DFT results

Task: estimate the PET-OMAD, anharmonic (SCPH), at 300 K (on a structure that the potential relaxed and DFT didn't) result for rhombohedral NaAg2BiCl6 [R-3] (temperature: 300).
Answer: volume at 300 K by SCPH in a learned potential 27.05 Å³ per atom and vibrational entropy at 300 K by SCPH in a learned potential 448 J/(mol K)

Task: estimate the PET-MAD, anharmonic (SCPH), at 300 K, on a structure that the potential relaxed and DFT didn't result for tetragonal PbZrF8 [P-4] (temperature: 300).
Answer: volume at 300 K by SCPH in a learned potential 11.47 Å³ per atom and vibrational entropy at 300 K by SCPH in a learned potential 225 J/(mol K)

Q: What does PET-MAD, anharmonic (SCPH), at 300 K, on a structure that the potential relaxed and DFT didn't give for tetragonal NaCuTe [P4/nmm] (temperature: 300)?
A: The volume at 300 K by SCPH in a learned potential is 23.05 Å³ per atom and the vibrational entropy at 300 K by SCPH in a learned potential is 129.6 J/(mol K).
Experiment gives NaCuTe (P4/nmm) a volume of 22.73 Å³/atom (diffraction).

Q: What does PET-MAD, anharmonic (SCPH), at 300 K, on a structure that the potential relaxed and DFT didn't give for monoclinic Zr2ON2 [C2/m] (temperature: 300)?
A: The volume at 300 K by SCPH in a learned potential is 12.26 Å³ per atom and the vibrational entropy at 300 K by SCPH in a learned potential is 89.0 J/(mol K).

Q: What does PET-OMAD, anharmonic (SCPH), at 300 K (on a structure that the potential relaxed and DFT didn't) give for KCd4P3 [R-3m] (temperature: 300)?
A: The volume at 300 K by SCPH in a learned potential is 24.23 Å³ per atom and the vibrational entropy at 300 K by SCPH in a learned potential is 320.8 J/(mol K).
In the lab, it shows a volume of 24.20 Å³/atom (200 K, diffraction).

Q: What does PET-OMat, anharmonic (SCPH), at 300 K, on a structure that the potential relaxed and DFT didn't give for BiMoI4Br2 [C2] (temperature: 300)?
A: The volume at 300 K by SCPH in a learned potential is 55.93 Å³ per atom and the vibrational entropy at 300 K by SCPH in a learned potential is 409.6 J/(mol K).

Q: What does PET-OMAD, anharmonic (SCPH), at 300 K, on a structure that the potential relaxed and DFT didn't give for HgSc2S4 [Fd-3m] (temperature: 300)?
A: The volume at 300 K by SCPH in a learned potential is 21.95 Å³ per atom and the vibrational entropy at 300 K by SCPH in a learned potential is 214.9 J/(mol K).

Q: What does PET-OMat, anharmonic (SCPH), at 300 K, on a structure that the potential relaxed and DFT didn't give for HfOSe [P4/nmm] (temperature: 300)?
A: The volume at 300 K by SCPH in a learned potential is 15.04 Å³ per atom and the vibrational entropy at 300 K by SCPH in a learned potential is 81.6 J/(mol K).